When Bi12SnO20 [I23] is calculated with HISS, the bulk elastic modulus is 63 GPa.

We ran r²SCAN on monoclinic LaCO [C2/m] and found that its bulk elastic modulus is 93 GPa.

We ran r²SCAN on tetragonal Ta₂Ni₂Pt [P4/mbm] and found that its bulk elastic modulus is 258 GPa.

When rhombohedral Mn₃Ge₂ [R3̄m] is calculated with r²SCAN, the bulk elastic modulus is 73 GPa.

We ran r²SCAN on Y2Ni3Cu [P63/mmc] and found that its bulk elastic modulus is 118 GPa.

When tetragonal BaWO₄ is calculated with r2SCAN+U, the bulk elastic modulus is 63 GPa. When it is measured, the bulk modulus is 57 GPa (scheelite, powder x-ray diffraction under pressure).

When tetragonal MgTaPt₂ [P4/mmm] is calculated with r²SCAN, the bulk elastic modulus is 178 GPa.

We ran r2SCAN+U on ScWMoO6 [P-31c] and found that its bulk elastic modulus is 184 GPa.